Calculated properties

| Formula | Symmetry | System | Method | Remark | Result | measured |
|---|---|---|---|---|---|---|
| Sn(BF4)F | Cc | - | r2SCAN+rVV10 | - | electron mass (along b) 0.99 m_e; electron mass (at 5° from c) 1.2 m_e; electron mass (at 5° from the normal to the bc plane) 13 m_e | - |
| InPd₇Te₂ | I4/mmm | - | r²SCAN | - | mean Bader basin volume (Pd) 17.9 Å³; mean Bader basin volume (In) 14.8 Å³; mean Bader basin volume (Te) 21.4 Å³ | - |
| Ni₄CaSb₁₂ | Im3̄ | - | r²SCAN | - | field gradient's asymmetry (Sb) 0.58; quadrupole coupling size (Sb) 115 MHz; highest NQR line (Sb) 32.6 MHz | - |
| PtIr₃La₂P₄ | P4̄m2 | - | r²SCAN | - | energy of formation -1.1 eV per atom | - |
| Y₂CaTe₄ | P2/m | - | r2SCAN+rVV10 and r2SCAN | - | electron Frohlich coupling 1.06; electron polaron binding 26 meV; electron polaron mass 0.47 m_e; hole Frohlich coupling 1.06; hole polaron binding 26 meV; hole polaron mass 0.50 m_e | - |
| CuSiO₃ | Pmma | - | DD-r2SCANH | not the ground state; doubtful | theoretical widest gap near the Fermi level 5.450 eV | CuSiO3 (dehydrated dioptase, R-3): band gap 3.52 eV (powder, 300 K, UV-VIS reflectance) |
| Sc₃SiC | Pm3̄m | - | r²SCAN | - | bulk modulus 114 GPa | - |
| Co3MnSe4 | P-42m | - | r2SCAN+rVV10 | - | net moment 0.0 μB per atom | - |
| YNa₃Br₆ | P2₁/c | (101̄) facet, outermost layer Br, subsurface Br | r2SCAN+rVV10 | - | outer atoms move out from slab middle (Br) -0.07 Å | - |
| VCrIn₂O₆ | R3 | - | r2SCAN+U | - | hole mass (in the ab plane) 7.2 m_e; hole mass (along c) 7.5 m_e | - |
| YSBr | Pmmn | - | HSE06 | - | theoretical least direct gap 3.85 eV; theoretical band gap with spin-orbit coupling 3.82 eV | - |
| Sn₂ZnSe₄ | C2 | - | r2SCAN+rVV10 shifted to the HSE06 gap | - | theoretical onset above band gap 0.73 eV; onset of direct absorption at 10 per μm 1.41 eV; efficiency of an ideal solar cell 0.5 μm thick by direct absorption 8.6 % | - |
| Pr2SiO4Te | P21/c | - | r²SCAN | - | elastic constant (C44) 44.2 GPa; elastic constant (C55) 29.9 GPa; elastic constant (C66) 33.8 GPa; elastic constant (C15) 13.5 GPa; elastic constant (C25) 3.7 GPa; elastic constant (C35) 13.1 GPa | - |
| Fm-3m Co(100) on P63mc AlN(10-10) | - | - | r2SCAN+rVV10 | this method failed a lab check: work of separation | work of separation 2.39 J/m² | - |
| CrPdAgO₄ | Imma | - | r2SCAN+U | - | rms displacement at 298 K (Ag, a) 0.108 Å; rms displacement at 298 K (Ag, b) 0.090 Å; rms displacement at 298 K (Ag, c) 0.101 Å; rms displacement at 298 K (Pd, a) 0.066 Å; rms displacement at 298 K (Pd, b) 0.060 Å; rms displacement at 298 K (Pd, c) 0.063 Å | - |
| Y2B3C2 | Cmmm | - | r²SCAN | - | unscreened plasma energy of free electrons 4.73 eV; least unscreened plasma energy over polarisations 4.11 eV; lowest plasmon 15.84 eV; sunlight absorbed by an opaque piece 53 %; daylight through a 10 nm film 51 %; width of hyperbolic range 0.00 eV | - |